Computed values

r²SCAN run on orthorhombic NiGe (space group Pnma, No. 62), +1.6% biaxial strain parallel to (010) finished: DOS within ~0.2 eV of E_F = 0.317 states/eV per atom, strain energy = 2.886 meV per atom, half-trace of the in-plane stress tensor (compression negative) = 2.201 GPa
r²SCAN run on TbBi2O4Cl (space group P4/mmm, No. 123), 300 K finished: third-order anharmonic force in classically sampled thermal configurations as a percent of the harmonic force = 15, % of heat-carrying phonon scattering from 4ph processes = 9, wave-like tunneling share of κ_L in percent = 3
MACE-MPA-0 (machine-learned potential) run on MnTiF6 (space group Fm-3m, No. 225), +2% [111] uniaxial strain (remark: without LO-TO splitting) finished: highest-frequency Γ mode without LO–TO splitting = 625 cm⁻¹
r²SCAN run on Pd5In2Al (space group Pbam) finished: computed band gap E_g = 0.00 eV
HSE06 run on MnMo2F12 (space group P-1, No. 2), (0 0 1) surface plane, F-terminated, with F and F beneath, from the bulk band edges finished: CBM depth below vacuum = 5.75 eV
HSE06 run on CoCrO4 (space group Cmcm, No. 63) finished: largest atom-resolved magnetic moment = 2.61 Bohr magnetons, magnetisation μ_0M = 0.00 T, min(E_non-FM) − E_FM = -3 meV per magnetic atom
r²SCAN run on PaPuP2 (space group R-3m, No. 166) finished: Im ε_inter at ħω = 3 eV = 14, Im ε_inter at ħω = 5 eV = 7.4
PBEsol run on V2IrNi2Si4 (space group P3m1, No. 156), +1% [0001] uniaxial strain finished: average lateral strain = -0.346 %
r²SCAN run on Ag2BeGeS4 (space group I-4) finished: enthalpy of formation = -0.53 eV/atom
r²SCAN run on MgPdCuSn (space group F-43m) finished: shear elastic modulus = 33.5 GPa, modulus of elasticity in tension = 91.1 GPa, Poisson's coefficient ν = 0.36, density = 7.96 g/cm^3, bulk modulus (K) = 109 GPa, universal elastic anisotropy index = 4.5
r²SCAN run on Mn2CoIr (space group I-4m2) (remark: metallic, and in good metals electrons carry most of the heat) finished: B/G = 1.71, v_l = 4.94 km s⁻¹, v_t = 2.83 km s⁻¹, average sound speed v_avg = 3.15 km s⁻¹, Debye temperature (Θ_D) = 398 K, κ_ph,min = 1.1 W m⁻¹ K⁻¹
vdW-DF-C09 run on rhombohedral BaTiO3 (space group R3m, No. 160), +2% biaxial strain parallel to (10-10) finished: average volume per atom = 13.1 Å^3/atom; vs lab value: unstrained BaTiO3 (R3m): volume 12.83 Å³/atom (diffraction)
r²SCAN run on CrNi14Pt (space group P4/mmm) finished: magnetic moment = 0.85 Bohr magnetons per atom
r²SCAN run on Ca3Au2Ga (space group P4/mmm, No. 123) finished: density of states at the Fermi energy = 0.59 per eV per atom
r²SCAN+rVV10 run on melt-quenched amorphous Si–P–Ti–O (17.1 at.% Si, 9.5 at.% P, 5.1 at.% Ti and 68.3 at.% O) (remark: a learned potential made the glass) finished: high-frequency dielectric constant = 2.52, static dielectric constant = 5.47
r²SCAN run on tetragonal Ni3P, 300 K finished: third-order anharmonic force in classically sampled thermal configurations as a percent of the harmonic force = 20, % of heat-carrying phonon scattering from 4ph processes = 6, wave-like tunneling share of κ_L in percent = 12
HSE06 run on NaEr(PO4)F (space group C2/m, No. 12), n-type carriers finished: peak relaxation-time-normalized power factor at room temperature = 2.9 ×10¹⁰ W/(m K² s), peak relaxation-time-normalized power factor at 600 K = 8.1 ×10¹⁰ W/(m K² s), peak relaxation-time-normalized power factor at 900 K = 15 ×10¹⁰ W/(m K² s)
PBEsol+DMFT at 600 K with a fixed double counting, paramagnetic run on NiPd2 (space group P4/mmm, No. 123) finished: E_g (DMFT, paramagnetic) = 0.0 eV, ratio of the DMFT effective mass to the band mass = 1.90, Sommerfeld constant per formula unit calculated within DMFT = 33.2 mJ/(mol K²), highest DMFT-calculated instantaneous local moment along the quantization axis = 1.08 Bohr magnetons, largest long-lived local moment along one axis in paramagnetic DMFT = 0.60 Bohr magnetons
r²SCAN run on NaLaLiInCl6 (space group R3, No. 146) finished: static k value = 14.4
r²SCAN run on Li2Si2O5 (space group Pbcn, No. 60), 300 K finished: lattice thermal conductivity κ_L = 8.5 W m⁻¹ K⁻¹, lattice contribution to thermal conductivity in the isotopically pure limit = 8.6 W m⁻¹ K⁻¹, κ_ph with boundary scattering for 100 nm grains = 5.3 W m⁻¹ K⁻¹, lattice thermal diffusivity = 3.6 mm²/s, C_V = 2.38 MJ/(m³ K), heat-capacity-weighted phonon–phonon linewidth in per cent of frequency = 1.6
HSE06 run on NaLiTl2Cl8 (space group I-4) finished: computed direct band gap = 3.28 eV, computed SOC-corrected band gap = 3.27 eV, computed E_g^dir (with SOC) = 3.27 eV
HSE06 run on amorphous Sc2O3, Cl on O's site, mean over sites, Fermi level at the valence band's top, against Cl2 molecules and O2 molecules (remark: this method failed its lab check; a learned potential made the glass) finished: formation energy of the +1 charge state = -0.29 eV
r²SCAN+D3(BJ)-ATM run on Sr6Al4As5P3 (space group P1, No. 1) finished: CBM effective mass = 0.69 m₀
r²SCAN run on Zn2GeS4 (space group I-42m, No. 121) finished: bulk modulus (K) = 47.1 GPa
rVV10 run on HfTiAl4 (space group F-43m, No. 216), neutral Ti-on-Hf antisite (Ti_Hf), calculated in a cell of 48 atoms finished: DOS within ~0.4 eV of E_F = 0.454 states/eV per atom
r²SCAN run on Ho3Ir3Ga8 (space group Immm) finished: Ho 5d PDOS per atom integrated over occupied states = 2.1, occupied Ho 5d band center relative to the Fermi level = -2.83 eV, Ir 5d PDOS per atom integrated over occupied states = 8.0, occupied Ir 5d band center relative to the Fermi level = -2.94 eV, Ga 4s PDOS per atom integrated over occupied states = 1.0, occupied Ga 4s band center relative to the Fermi level = -7.12 eV
PBEsol run on CsLuS2O8 (space group P-3m1, No. 164) (remark: doubtful: two programs disagree under PBEsol) finished: lowest ω_opt(Γ) (< 0 if imaginary) = -56.58 cm⁻¹
r²SCAN run on Ag2CrO2 (space group P-3m1, No. 164) finished: computed band gap E_g = 0.00 eV
r²SCAN+rVV10 shifted to the HSE06 gap run on C12H22Er2O23 (space group P1) (remark: 4f levels left out) finished: photon energy at which the direct absorption coefficient reaches 1 μm⁻¹ = 6.49 eV, computed E_onset − E_g = 0.08 eV, photon energy at which the direct absorption coefficient reaches 10 μm⁻¹ = 7.30 eV, direct absorption coefficient at 589 nm = 0.00 per μm, ideal solar cell efficiency for a 0.5 μm thick absorber with direct absorption only = 0.0 %
PET-OMat-S (machine-learned potential) run on Fe4Pt3Mn (space group Pmmm) finished: Hill shear modulus = 96.90 GPa, Young's modulus (Voigt–Reuss–Hill average) = 181.8 GPa, Poisson's ratio (Voigt–Reuss–Hill average) = -0.062, polycrystalline longitudinal sound velocity = 3.656 km s⁻¹, shear sound speed (polycrystalline) = 2.659 km s⁻¹, Θ_D (elastic) = 362.7 K
r²SCAN run on WMoAlB2 (space group Cmcm, No. 63) finished: density = 9.86 g/cm^3, decomposition energy (negative if stable) = 51 meV per atom, cohesive energy of the solid = 6.30 eV/atom, density of states at the Fermi energy = 0.34 per eV per atom
r²SCAN run on ZrMnRh2 (space group P4/mmm, No. 123) finished: magnetic moment = 1.18 Bohr magnetons per atom